DFT results

* Li2CaZrF8 (space group I-4): a hybrid's calculation of manganese's light (HSE06 ΔSCF on r2SCAN+U's structure, scaled to measurement) Mn²⁺ emission energy 2.56 eV
* Mg2In7 (space group P-31m), (0001) surface, 21.9 Å film: HISS (remark: doubtful: the k-mesh, or the interpolation on it, may be too coarse) WF 4.13 eV
* Ti4GeTe8 (space group R3m, no. 160): r2SCAN+rVV10 average partial charge on titanium by Bader partitioning 1.42 e, average partial charge on germanium by Bader partitioning 0.39 e, average partial charge on tellurium by Bader partitioning -0.76 e
* thiospinel MnSc2S4: r²SCAN size of the Sc NMR quadrupolar coupling C_Q 0.827 MHz, highest zero-field quadrupole resonance frequency of the Sc nuclei 0.177 MHz, main component V_zz of the EFG tensor at S 2.74 ×10²¹ V/m², (V_xx − V_yy)/V_zz at the S site 0.00, size of the S NMR quadrupolar coupling C_Q 4.60 MHz, highest zero-field quadrupole resonance frequency of the S nuclei 2.30 MHz
* SrMgSF2 (space group P4mm, no. 99): r²SCAN maximum longitudinal piezoelectric stress coefficient 1.14 C m⁻², maximum longitudinal piezoelectric strain constant 47.8 pC/N, max. shear d coefficient 49.6 pC/N, magnitude of the hydrostatic piezoelectric coefficient d_h 16.5 pC/N, longitudinal g_max 364 mV m/N, maximum thickness-mode electromechanical coupling coefficient k_t² 23.9 %
* ScPuBr5 (scandium plutonium bromide) (space group P21/m, no. 11): r2SCAN+rVV10 E_hull 29 meV atom⁻¹, cohesive energy (E_coh) 4.07 eV atom⁻¹, volumetric mass density 5.79 g cm⁻³, formation energy with SOC -1.847 eV atom⁻¹
* Li2MnBr6 (lithium manganese bromide) (space group P-31m, no. 162): r2SCAN+U+rVV10 E_exf per unit area 11.6 meV Å⁻², E_exfoliation 47 meV atom⁻¹, E_exf (lower-energy stacking) 13.3 meV Å⁻², ionization potential of the 2D sheet 7.34 eV
* NiPdS4 (nickel palladium sulfide) (space group C2/c, no. 15): HSE06 computed VBM–CBM gap 1.11 eV